Task: estimate the DFT-PBEsol result for Pd2Si (space group Fm-3m).
Answer: volume per atom 15.1 A^3/atom
Measurements on Pd2Si (P-62m) find a volume of 13.94 Å³/atom (diffraction).

Q: What does MEAM (force field) give for FeMn2 (space group C2/c)?
A: The volume per atom is 12.2 A^3/atom.

Q: What does DFT-r2SCAN give for Zn3RuEr2 (space group R-3m)?
A: The volume per atom is 17.6 A^3/atom.

Task: estimate the EAM (force field) result for Ni5Zr (space group Cmmm) (-0.8% [010] uniaxial strain).
Answer: volume per atom 12.0 A^3/atom